r2SCAN+rVV10 with HSE06 band edges run on Ba3As14 (space group No. 14), As vacancy, 4e site at (0.34, 0.72, 0.72), most favorable growth conditions for the defect (remark: further charges may be stable) finished: energy of formation for net charge +3 with the electron chemical potential at the VBM = 1.28 eV, energy of formation for net charge +1 with the electron chemical potential at the VBM = 0.86 eV, energy of formation for net charge 0 with the electron chemical potential at the VBM = 1.30 eV, energy of formation for net charge -1 with the electron chemical potential at the VBM = 2.18 eV, energy of formation for net charge -3 with the electron chemical potential at the VBM = 5.27 eV
optB88-vdW run on L12 PdCu3 (space group Pm-3m) finished: average volume per atom = 12.8 Å³ per atom; vs measured: volume = 12.56 Å³/atom (diffraction)
r2SCAN meta-GGA run on Ta4Cr3 (space group No. 191), +3.6% uniaxial deformation along [0001] finished: cell parameter a = 4.826 Å, lattice parameter c = 5.426 Å, volumetric mass density = 13.35 g/cm^3, mean nearest-neighbour distance = 2.601 Å, shortest bond length from Cr to its first coordination sphere = 2.413 Å, distance from Cr to its farthest first-shell neighbor = 2.413 Å
r2SCAN+rVV10 shifted to the HSE06 gap run on ZrSeS (space group No. 11) finished: long-wavelength index of refraction = 3.06, optical dielectric constant = 9.33, refractive index at 589 nm = 4.31, birefringence in the long-wavelength limit = 0.480, birefringence value (Δn) at λ = 589 nm = 0.920, direct optical absorption onset E_onset at 1 μm⁻¹ = 2.00 eV
HSE06 + spin-orbit coupling run on LiSbS2 (space group No. 15), mobile holes (h⁺) finished: Seebeck coefficient at 900 K and a carrier concentration of 1e+18 cm⁻³ = 443 μV/K, Seebeck coefficient at 900 K and a carrier concentration of 1e+19 cm⁻³ = 302 μV/K, Seebeck coefficient at 900 K and a carrier concentration of 1e+20 cm⁻³ = 137 μV/K
r2SCAN+rVV10 run on Ca2CeThP4 (space group P2/m) finished: second-order elastic constant C11 = 120 GPa, second-order elastic constant C12 = 37.8 GPa, second-order elastic constant C13 = 49.1 GPa, second-order elastic constant C22 = 141 GPa, second-order elastic constant C23 = 50.3 GPa, second-order elastic constant C33 = 126 GPa
r2SCAN meta-GGA run on Sc2HfP2 (space group P4/mbm) finished: magnitude of the spin contribution to the scandium magnetic moment in the presence of SOC = 0.16 μB
GGA-PBEsol run on RuAl6Si2 (space group P-62m) finished: average volume per atom = 15.7 Å³ per atom
r2SCAN+U run on Rb2LiFeMo3O12 (space group No. 62) finished: electron DOS mass mde = 19 m_0, electron effective density of states (Nc) at 300 K = 2.1e+21 per cm³, splitting between the lowest CB and the next like-spin CB = 0.00 eV, hole mass = 8.2 m_0, DOS effective mass m*_DOS (holes) = 7.2 m_0, effective density of states for holes at T = 300 K = 4.9e+20 per cm³
r2SCAN meta-GGA run on V6Mo3Al2Zn (space group No. 71) finished: lowest zone-centre optic mode frequency (negative when imaginary) = 87.04 cm-1
r2SCAN meta-GGA run on ZnGa2Al4 (space group No. 11) finished: average volume per atom = 16.8 Å³ per atom
r2SCAN+rVV10 run on Au(111)/TaIrTe4(001) junction finished: work per unit area to separate the interface into two free surfaces = 0.838 J/m2, d_min (film–substrate) = 2.80 Å, work function of Au minus that of TaIrTe4 = 0.703 eV
r2SCAN+rVV10 run on LiTlPaCl6 (space group No. 163) finished: distance to the convex hull = 23 meV atom⁻¹, cohesive energy of the solid = 4.09 eV/atom, volumetric mass density = 4.03 g/cm^3, E_form (SOC) = -1.987 eV/atom
SOGGA11 run on VCu3 (space group Pmmn) finished: density of states N(E) averaged over approximately EF ± 0.2 eV = 0.707 states/eV per atom, energy relative to the Fm-3m phase = -8.49 meV atom⁻¹
r2SCAN meta-GGA run on Na3MnRh2S6 (space group No. 12) finished: theoretical band gap = 0.26 eV
HSE06 hybrid DFT run on SnGe2SiS8 (space group No. 81) finished: theoretical band gap = 3.60 eV